DFT results

Within DFT-r2SCAN, triclinic ordered Cs0.5Na1.5U2MoO10 [P-1] is found to have a calculated bandgap energy of 2.16 eV.

Within DFT-PBEsol, trigonal Bi1 La1 O6 Pt1 [P312] is found to have a calculated bandgap energy of 1.04 eV.

tetragonal ordered BaZr0.75Ti0.25O3 [P4/mmm] was studied in DFT-HSE06, where its calculated bandgap energy equals 3.33 eV.

Within DFT-r2SCAN, monoclinic C1 Ga1 La3 [C2/m] is found to have a calculated bandgap energy of 0.00 eV.

Bi2Ga2Te3S3 [Pm] was studied in rVV10, where its calculated bandgap energy equals 0.00 eV.

Within DD-r2SCANH with spin-orbit coupling, monoclinic Ba1 Cu1 Si1 Te3 [Pc] is found to have a calculated bandgap energy of 2.30 eV. When Ba1 Cu1 Si1 Te3 (monoclinic) is measured, the band gap is 1.65 eV.

Within r2SCAN+D3, monoclinic cesium bismuth telluride [C2/m] is found to have a calculated bandgap energy of 0.56 eV. Experiment gives it a band gap of 0.08 eV (approximate).

orthorhombic Ag6 Au2 In1 [Immm] (same cell size and shape as Cu2Ag6In) was studied in DFT-HSE06, where its calculated bandgap energy equals 0.00 eV.

CdZn3S4 [P-4m2] was studied in WC, where its calculated bandgap energy equals 1.56 eV. In the lab, Cd0.25Zn0.75S (alloy, P63mc) shows a band gap of 3.2 eV (film, optical absorption).

orthorhombic beryllium ferrite [Pnma] was studied in r2SCAN+U, where its calculated bandgap energy equals 1.86 eV.

Within DFT-HSE06, CsNa3P4O12·4H2O [Imm2] is found to have a calculated bandgap energy of 7.04 eV.

Within GW (G0W0@r2SCAN), tetragonal ordered Sr0.5Ca0.5MoO4 [I-4m2] is found to have a calculated bandgap energy of 6.60 eV.